Computed values

formula & symmetry & system & observed & method & remark & result \\
\hline
CsK2Au3Br6 & C2/m & - & - & r²SCAN & doubtful: two programs disagree under PBEsol & length of lattice vector c 8.219 Å \\
ordered Si0.2Ge0.8 & R-3m, No. 166 & -2% isotropic strain within the (11-20) plane & - & HSE06 & - & length of lattice vector c 47.74 Å; density 4.901 g/cc; mean nearest-neighbour distance 2.394 Å; min. Si–1NN distance 2.372 Å; longest Si bond length in the first coordination shell 2.399 Å \\
RbAg2SbS4 & P3221 & - & a = 6.63, c = 16.7 Å (crystal structure determination) & PBE & - & length of lattice vector c 16.933 Å \\
Fe3Sn & P63/mmc & +0.5% biaxial strain in the (10-10) plane & unstrained Fe3Sn (P63/mmc): a = 5.464, c = 4.353 Å (powder, X-ray diffraction) & PBEsol & - & length of lattice vector c 4.275 Å; density 8.966 g/cc; mean nearest-neighbour distance 2.496 Å; min. Fe–1NN distance 2.438 Å; longest Fe bond length in the first coordination shell 2.933 Å; strain along the (10-10) plane normal -0.484 % \\
InGa2N2As & P3m1, No. 156 & +2.4% isotropic strain within the (10-10) plane & - & r²SCAN & - & length of lattice vector c 9.060 Å; density 5.912 g/cc; mean nearest-neighbour distance 2.059 Å; min. N–1NN distance 1.950 Å; longest N bond length in the first coordination shell 2.200 Å; strain along the (10-10) plane normal -1.857 % \\